crystal, symmetry, functional, estimated Stokes shift of divalent europium luminescence [eV], estimated spectral width of the luminescence band of divalent europium at room temperature [meV]
CaCN2, R-3m, an estimate of Eu²⁺'s light (r²SCAN+U ΔSCF and a learned potential's force constants), 0.26, 227
Na₃B₇O₁₂, #220, an estimate of Eu²⁺'s light (r²SCAN+U ΔSCF and a learned potential's force constants), 0.32, 239
KSrP, Pnma, an estimate of Eu²⁺'s light (r²SCAN+U ΔSCF and a learned potential's force constants), 0.28, 207